Sn5Zn2Se3Te4 [Imm2]; PBEsol; computed band gap Eg 0.00 eV
olivine-type LiNiPO4; PBE0; computed minimum direct band gap 6.43 eV [measured: optical gap 5.1 eV (powder, main absorption edge in diffuse reflectance)]
Rb2PtCd [Cmcm]; r²SCAN; density ρ 5.86 g/cm³; E_hull (compound itself excluded from the hull) 102 meV/atom; crystal binding energy relative to isolated atoms 2.17 eV atom⁻¹; electronic density of states at the Fermi level N(EF) 0.28 per eV per atom
wolframite-type ScNbO4 [P2/c], (110) surface, 11.0 Å film; HSE06; computed band gap Eg 4.48 eV [measured: bulk ScNbO4 (monoclinic wolframite-type, P2/c): band gap 4.8 eV (powder, UV-vis diffuse reflectance)]
BaWF6 [C2/m]; r2SCAN+U; effective density of states in the valence band at 300 K 4e+20 per cm³; separation of the two highest valence bands in the VBM spin channel 0.09 eV
Zr6MnBi2 [P-62m], double counting: following, kelvin: 600; r2SCAN+DMFT at 600 K, paramagnetic; DMFT gap in the paramagnetic phase 0.0 eV; DMFT mass enhancement 1.30; DMFT-calculated electronic heat capacity coefficient per f.u. 32.9 mJ/(mol K²); largest long-lived local moment along one axis in paramagnetic DMFT 0.90 μB; largest single-axis instantaneous local moment from dynamical mean-field theory 2.22 μB
FeS [P63/mmc]; PBEsol; N(E) within ~0.2 eV of EF 1.047 states/eV per atom
Sn2Ge2SeTe3 [Cmmm]; r²SCAN; unit cell dimension a 8.586 Å; lattice parameter b 12.26 Å; cell length c 4.295 Å; density ρ 6.201 g/cm³; average nearest-neighbor distance 3.006 Å
Cu2ZnMn5Te8 [P-4m2], double counting: fixed, bands: r2scan, kelvin: 600, wavelength: 5000; r2SCAN+DMFT at 600 K with no U on the anions and a fixed double counting, paramagnetic, from the conductivity under 0.5 eV; plasma energy ħω_p from σ1(ω) below 0.5 eV in dynamical mean-field theory 2.08 eV
Li2ThBi2 [P-3m1], at 2 GPa; HSE06; me* 0.31 m₀
GdCu3(OH)6Cl3 [P-3m1]; r²SCAN; K/G 2.31; longitudinal acoustic velocity 4.98 km s⁻¹; shear-wave speed cs 2.61 km s⁻¹; mean acoustic wave velocity 2.92 km s⁻¹; Debye temperature θD 381 K; glass limit of κ_lat 1.1 W/m-K
InTe [R-3m]; HSE06 with spin–orbit coupling; Seebeck coefficient at zero doping and T = 600 K -66 uV/K; Seebeck coefficient at zero doping and T = 900 K -86 uV/K
TlTaS3 [Pnma]; r2SCAN0; unit cell dimension a 9.365 Å; lattice parameter b 3.517 Å; cell length c 14.422 Å [measured: a = 9.228, b = 3.503, c = 14.209 Å (diffraction, on the paper's own axes)]
D019 Ti3Sn, (0001) facet, 4.7 Å film; PET-MAD-S 1.6 (machine-learned potential); surface formation energy 1.66 J/m²
B8O [Pm], at 600 K; r²SCAN; phononic part of the thermal conductivity 38 W/m-K; κL (isotopically pure) 40 W/m-K; lattice thermal conductivity at a grain size of 100 nm 19 W/m-K; phonon thermal diffusivity Dph 8.8 mm²/s; heat capacity at constant volume (Cv) 4.30 MJ/(m³ K); mode-heat-capacity-weighted average anharmonic linewidth as a percentage of frequency 0.45
Hg2Be2SeTe3 [P3m1], +2.4% biaxial strain in the (10-10) plane; r²SCAN; cell length c 14.57 Å; density ρ 6.490 g/cm³; average nearest-neighbor distance 2.554 Å; min. Be–1NN distance 2.466 Å; longest center-to-vertex distance in the Be coordination polyhedron 2.591 Å; strain perpendicular to the (10-10) plane -2.034 %
Sr2YPd4Sn3 [P-4m2]; r²SCAN; formation energy per atom -0.81 eV atom⁻¹
PdCuSn4 [P4/mmm], +1.5% uniaxial strain along [001]; HSE06; N(E) within ~0.2 eV of EF 0.335 states/eV per atom; energy relative to the unstrained structure 1.472 meV/atom; uniaxial stress (+ tensile, − compressive) 1.384 GPa
KPt2Se3 [R-3m]; r2SCAN+rVV10; per-axis rms displacement of K atoms from equilibrium at 0 K 0.069 Å; per-axis rms displacement of Pt atoms from equilibrium at 0 K 0.033 Å; per-axis rms displacement of Se atoms from equilibrium at 0 K 0.041 Å
Ti3Ni4 [I4/mmm]; r²SCAN; N(E) within ~0.2 eV of EF 1.005 states/eV per atom
Y2Ga2Ge2N [I4/mmm], at 7.5 GPa; PBEsol; mean atomic volume 17.0 Å3/atom
Bi3SbIn4O12 [Pm]; r²SCAN; ε(0) 38.0
Ba3BiSb [P21/c]; r2SCAN+rVV10; average atomic basin volume of barium from Bader analysis 33.8 Å^3; average atomic basin volume of bismuth from Bader analysis 65.1 Å^3; average atomic basin volume of antimony from Bader analysis 59.2 Å^3
BaZrN2 [P4/nmm], H_{i}; HSE06 (remark: further charges may be stable); (+/-) defect level above the top of the valence band 1.99 eV; (+/-) defect level below the bottom of the conduction band 0.08 eV